Computed values

Task: estimate the r2SCAN+rVV10 with HSE06 band edges result for O vacancy in α-SnO (P4/nmm) (in the growth that favours it most) (remark: further charges may be stable).
Answer: defect formation energy of the 0 charge state for E<sub>F</sub> at the valence band edge 1.43 eV

Q: What does r²SCAN give for tetragonal Ti<sub>7</sub>Zn (I4/mmm)?
A: The 3d orbital population per Ti atom (occupied states) is 3.0, the occupied Ti 3d band center relative to the Fermi level is -1.17 eV, the 3d orbital population per Zn atom (occupied states) is 9.9 and the occupied Zn 3d band center relative to the Fermi level is -6.96 eV.

Q: What does r²SCAN give for monoclinic Ba<sub>2</sub>GdO<sub>6</sub>Pa (C2/m)?
A: The paramagnetic Curie–Weiss temperature is -0.99 K.

Task: estimate the r2SCAN+U result for liebenbergite (Ni<sub>2</sub>O<sub>4</sub>Si).
Answer: ΔE<sub>f</sub> -2.05 eV/atom
When it is measured, the formation enthalpy is -1397 kJ/mol (olivine, 298.15 K, combined solution calorimetry and phase equilibria).

Task: estimate the r²SCAN result for orthorhombic In<sub>4</sub>MgPd (Cmcm).
Answer: unscreened free-carrier plasma energy ħω_p 4.99 eV, lowest of the three principal unscreened plasma energies 4.24 eV, lowest plasmon excitation energy 11.81 eV, LSPR quality factor −ε′/ε″ (λ = 633 nm) 0.76, solar-weighted absorptance of an optically thick sample 24 % and fraction of daylight transmitted by a 10-nm-thick film 14 %

Task: estimate the r2SCAN+rVV10 result for monoclinic BiNp<sub>2</sub>Rb<sub>3</sub>Te<sub>6</sub> (C2/m).
Answer: cell volume per atom 38.8 Å³ per atom

Q: What does PET-OMat-S (machine-learned potential) give for BeHg3S2Te2 (R3m) (on the lattice of BeCd3S2Te2) (remark: without LO-TO splitting)?
A: The ω<sub>max</sub>(Γ) is 572 cm-1.

Q: What does HSE06 with spin-orbit coupling give for rhombohedral BiI<sub>3</sub> (on the r2SCAN+rVV10 structure)?
A: The calculated energy gap is 1.80 eV.
Experimentally, it has a band gap of 1.67 eV.

Task: estimate the r²SCAN result for a (110)-oriented cubic Hf<sub>2</sub>MoPd surface (Fm-3m) (4.6 Å film) (remark: doubtful).
Answer: density of states within about 0.2 eV of the Fermi energy 0.651 states/eV per atom

Q: What does HSE06 give for monoclinic Mg<sub>4</sub>S<sub>4</sub>SeTeZn<sub>2</sub> (Cm)?
A: The cell volume per atom is 23.8 Å³ per atom.

Q: What does HSE06 give for a (110)-oriented monoclinic BaMg<sub>2</sub>O<sub>7</sub>Si<sub>2</sub> surface (C2/c) (terminated by half a plane of O over O, from the bulk band edges)?
A: The surface EA is 1.52 eV.

Q: What does r2SCAN+rVV10 give for orthorhombic La<sub>2</sub>Se<sub>9</sub>U<sub>2</sub> (Pmma)?
A: The optical reflectivity R at 450 nm is 30 %, the optical reflectivity R at 550 nm is 29 %, the optical reflectivity R at 633 nm is 34 % and the optical reflectivity R at 650 nm is 35 %.

Task: estimate the r2SCAN + SOC result for rhombohedral Co<sub>7</sub>La<sub>3</sub>Pd<sub>2</sub> (R-3m).
Answer: orbital contribution to the Pd magnetic moment with spins oriented along the c axis 0.004 μ_B and Pd orbital moment for magnetization along the a axis 0.005 μ_B

Task: estimate the HSE12 result for tetragonal Al<sub>3</sub>CoRu<sub>2</sub> (P4/mmm).
Answer: lowest zone-center optical phonon frequency (negative if imaginary) 132.9 cm-1

Task: estimate the r2SCAN with HSE06 band edges result for antisite Ba on the Y sublattice in orthorhombic BaO<sub>4</sub>Y<sub>2</sub> (Pnma) (site 4c at 0.07 0.25 0.39).
Answer: (0/-1) acceptor level above the valence band 1.07 eV and (0/-1) acceptor level below the conduction band 3.77 eV

Task: estimate the r²SCAN result for Ni6Rh5Cu (Cmmm).
Answer: main component V<sub>zz</sub> of the EFG tensor at Cu 1.01 ×10²¹ V/m², EFG asymmetry parameter η at the Cu site 0.97, Cu quadrupolar coupling magnitude 5.39 MHz and frequency of the uppermost Cu NQR line 3.09 MHz

Task: estimate the r²SCAN result for orthorhombic Ga<sub>5</sub>Hf<sub>2</sub>Ni<sub>3</sub> (Cmc2<sub>1</sub>).
Answer: 5d orbital population per Hf atom (occupied states) 3.1, occupied Hf 5d band center relative to the Fermi level -2.71 eV, 3d orbital population per Ni atom (occupied states) 8.8, occupied Ni 3d band center relative to the Fermi level -2.26 eV, 4s orbital population per Ga atom (occupied states) 1.1 and occupied Ga 4s band center relative to the Fermi level -7.05 eV

Q: What does r2SCAN with spin-orbit coupling, self-consistent give for tetragonal Fe<sub>3</sub>Ge (I4/mmm)?
A: The MCA constant K from self-consistent r2SCAN calculations is 1.26 MJ/m³ and the MCA energy per magnetic atom calculated self-consistently with r²SCAN is 0.128 meV.

Task: estimate the r²SCAN result for monoclinic CuO<sub>6</sub>Se<sub>2</sub>Sr (C2/c).
Answer: energy offset ΔE to the next same-spin valence band 0.00 eV

Q: What does r2SCAN with the coupling to phonons give for orthorhombic CuSiTi (Pnma)?
A: The linear specific heat coefficient γ<sub>el</sub> (r2SCAN, incl. any SOC correction) is 5.14 mJ/(mol K²).

Q: What does WC give for a sheet of SeTeW (remark: doubtful)?
A: The VBM depth below vacuum is 4.67 eV.

Task: estimate the HSE06+BSE result for trigonal AgF<sub>6</sub>RbSi (P312).
Answer: lowest direct exciton binding energy 3.139 eV

Q: What does r2SCAN with HSE06 band edges give for Pt3In on ZnO(000-1) (remark: this method failed its lab check)?
A: The electron barrier height is 0.05 eV and the hole barrier height is 2.45 eV.

Task: estimate the r²SCAN result for orthorhombic GaIr<sub>2</sub>NiZn<sub>2</sub>Zr<sub>3</sub> (Amm2).
Answer: cell volume per atom 16.5 Å³ per atom

Q: What does r²SCAN give for orthorhombic DyRuSi (Pnma)?
A: The imaginary part of the dielectric constant due to interband transitions at 0.5 eV is 40, the imaginary part of the dielectric constant due to interband transitions at 0.75 eV is 31, the imaginary part of the dielectric constant due to interband transitions at 1 eV is 25, the imaginary part of the dielectric constant due to interband transitions at 1.25 eV is 22, the imaginary part of the dielectric constant due to interband transitions at 1.5 eV is 19 and the imaginary part of the dielectric constant due to interband transitions at 2 eV is 18.

Task: estimate the r2SCAN with HSE06 band edges result for Al on the Mg site in orthorhombic Cu<sub>2</sub>MgS<sub>4</sub>Si (Pmn2<sub>1</sub>).
Answer: (-1/-3) transition level above the valence band 3.02 eV and (-1/-3) transition level below the conduction band 0.05 eV

Q: What does r²SCAN give for tetragonal Ga<sub>2</sub>MoRh<sub>3</sub> (P4/mmm)?
A: The colour parameter L* is 80, the color coordinate a* is 3, the color parameter b* is 0.00 and the chroma (C*<sub>ab</sub>) is 3.

Task: estimate the r2SCAN shifted to the HSE06 gap result for calcite-type BO<sub>3</sub>Sc.
Answer: direct optical absorption onset E<sub>onset</sub> at 1 μm⁻¹ 6.33 eV, calculated onset energy in excess of the band gap E<sub>g</sub> 0.03 eV, direct optical absorption onset E<sub>onset</sub> at 10 μm⁻¹ 6.79 eV, 589 nm absorption coefficient due to k-conserving transitions 0.00 per μm and ideal PCE at 0.5 μm absorber thickness (direct transitions only) 0.0 %

Q: What does r2SCAN+rVV10 give for monoclinic AgAuBaGeS<sub>4</sub> (C2)?
A: The ratio of bulk modulus to shear modulus is 2.70, the longitudinal wave velocity is 3.34 km/s, the transverse speed of sound is 1.66 km/s, the Debye sound velocity v<sub>D</sub> is 1.87 km/s, the T<sub>Debye</sub> is 193 K and the minimum phonon thermal conductivity is 0.45 W/(m K).

Task: estimate the r2SCAN+rVV10 result for the Ni(111)/X2 oxyorthosilicate-type Y<sub>2</sub>SiO<sub>5</sub>(−111) interface (remark: this method failed a lab check: a work of adhesion's change between two substrates).
Answer: work of interfacial separation per unit area 1.21 J m-2, W<sub>ad</sub> (capped at 2γ_metal) 1.21 J m-2 and wetting angle 121 °

Task: estimate the r²SCAN result for Pb on the Ga site (site 3 of 3) in monoclinic AlAs<sub>2</sub>Ga<sub>3</sub>Sb<sub>2</sub> (Pm) (1 in 12).
Answer: cell length a 7.292 Å, length of lattice vector b 4.200 Å, unit-cell parameter c 7.313 Å, avg. dopant–NN distance (4 neighbors) 2.836 Å and relative variation of the volume per atom 2.445 %

Q: What does r²SCAN give for Al and Si on each other's sites in orthorhombic Al<sub>2</sub>Fe<sub>3</sub>Si<sub>4</sub> (Cmcm) (charge: 0)?
A: The total energy change on exchanging the positions of two nearby atoms is 0.39 eV.